Calculated properties

As measured, unstrained PtS2 (P-3m1) has a band gap of 0.7 eV (powder, quoted from Hulliger). With HSE06+D3(BJ), we obtain for PtS2 [#166] (-1.2% (0001) biaxial strain) a calculated band gap E_g of 1.3 eV.
With r2SCAN+D4, we obtain for Bi8Te3 [#166] a B_0 of 32 GPa.